Calculated properties

## Mo1 P1 Zr1 [No. 189]
r²SCAN results
highest phonon energy: 54 meV

## Ge1 Hf1 Ti1 [No. 129]
PET-OMat-S (machine-learned potential) results
elastic constant C11: 113.5 GPa
elastic constant C12: 121.0 GPa
elastic constant C13: 92.50 GPa
elastic constant C33: 212.5 GPa
elastic constant C44: 39.64 GPa

## In2 O8 Si2 Sr1 [No. 14]
r²SCAN results
electrons per atom (filled shells, O 2p): 5.1
band centre from the valence band top (filled shells, O 2p): -2.26 eV

## Al2 Fe1 Mg1 Rh4 [No. 123]
r²SCAN results
field gradient Vzz (Mg): -0.06 ×10²¹ V/m²
field gradient's asymmetry (Mg): 0.00
quadrupole coupling size (Mg): 0.269 MHz
highest NQR line (Mg): 0.081 MHz
field gradient Vzz (Fe): 0.70 ×10²¹ V/m²
field gradient's asymmetry (Fe): 0.00

## Al1 Ga1 Mg1 [No. 216]
r²SCAN results
formation energy: -0.10 eV per atom

## O32 Pb16 Ti7 Zr1 [No. 8]
r²SCANh results
remark: with spin-orbit coupling
energy above competing phases: 136 meV/atom

## Y4Ag2AuGa [R-3m]
r²SCAN results
permittivity at 633 nm (ε1): 0.15
permittivity at 633 nm (ε2): 11

## Co7Cu [Fm-3m]
GGA-PBEsol results
density of states within about 0.4 eV of the Fermi level: 1.165 states/eV per atom
spin polarisation near the Fermi level: -65.52 %
largest spin moment on one atom: 1.655 μB

## NaInSe2 [R-3m]
r²SCAN+rVV10 results
volume: 23.6 Å³ per atom
observed: volume 23.79 Å³/atom (diffraction)

## Ag6 In1 Mg1 [No. 123]
r²SCAN results
colour CIELAB (L*): 88
colour CIELAB (a*): -1
colour CIELAB (b*): 8
colour CIELAB (C*): 9

## Cu1 Fe1 O6 Y2 [No. 14], (11-3)-oriented surface, O-terminated, with 3 O beneath, from the bulk band edges
HSE06 results
surface electron affinity: 4.89 eV

## BaZnSi [P63/mmc]
r²SCAN results
plasma energy: 2.1 eV
root mean square Fermi speed: 0.47 ×10⁶ m/s
states of both spins at Fermi level: 0.21 per eV per atom
electron phonon coupling lambda: 0.22
transport electron phonon coupling: 0.23
phonon energy below which half of the transport coupling lies: 18 meV

## N5 Sc4 Zr1 [No. 71]
r²SCAN+rVV10 results
bulk modulus: 228 GPa

## Al2 Cu9 Ga1 [No. 123]
r²SCAN results
nearest neighbours (Cu–Cu): 2.56 Å
nearest neighbours (Cu–Al): 2.57 Å
nearest neighbours (Cu–Ga): 2.57 Å

## Pt7ZnSi2 [I4/mmm]
r²SCAN results
states at the Fermi level per eV per atom of its element (Pt 5d): 0.39
states at the Fermi level per eV per atom of its element (Zn 3d): 0.009
states at the Fermi level per eV per atom of its element (Si 3p): 0.19

## Al4 Au1 Ge2 Sr1 [No. 166]
r²SCAN results
mean Bader basin volume (Sr): 19.8 Å³
mean Bader basin volume (Au): 38.8 Å³
mean Bader basin volume (Al): 8.7 Å³
mean Bader basin volume (Ge): 38.1 Å³

## Pr3Si6N11 [P4bm]
r²SCAN results
shear modulus: 108 GPa
Young's modulus: 266 GPa
Poisson ratio: 0.23
density: 4.96 g/cm³
hydrostatic bulk modulus: 162 GPa
universal anisotropy index: 0.20

## Co1 Pt1 [No. 8]
r²SCAN results
states at the Fermi level: 0.71 per eV per atom

## Au1 P1 Se4 [No. 2]
r²SCAN+rVV10 results
electron density of states mass: 1.7 m_e
effective density of conduction states at 300 K: 5.5e+19 per cm³
distance to the next conduction band: 0.07 eV
hole mass: 1.6 m_e
hole density of states mass: 1.8 m_e
effective density of valence states at 300 K: 6.3e+19 per cm³

## Cu1 Nb1 Si1 [No. 129]
r²SCAN results
resistivity times mean free path along worst axis: 43.2 ×10⁻¹⁶ Ω m²

## S2 Se3 [No. 9]
r²SCAN+rVV10 and r²SCAN results
elastic constant (C46): 2.1 GPa

## Co3Mn3Sn2O16 [Cm]
r²SCAN+U results
elastic constant (C11): 280 GPa
elastic constant (C12): 95.6 GPa
elastic constant (C13): 95.1 GPa
elastic constant (C22): 286 GPa
elastic constant (C23): 94.7 GPa
elastic constant (C33): 205 GPa

## Ba6 O18 W3 Y2 [No. 166], conduction electrons
r²SCAN+SOC results
highest power factor over relaxation time (300 K): 18 ×10¹⁰ W/(m K² s)
highest power factor over relaxation time (600 K): 21 ×10¹⁰ W/(m K² s)
highest power factor over relaxation time (900 K): 21 ×10¹⁰ W/(m K² s)

## Au1 Si2 Sr1 [No. 11]
r²SCAN results
plasma frequency: 3.51 eV
rms Fermi velocity: 6.43 ×10⁵ m/s
resistivity times mean free path: 28.0 ×10⁻¹⁶ Ω m²
lowest plasma frequency: 1.55 eV
highest plasma frequency: 5.13 eV
resistivity times mean free path along best axis: 13.0 ×10⁻¹⁶ Ω m²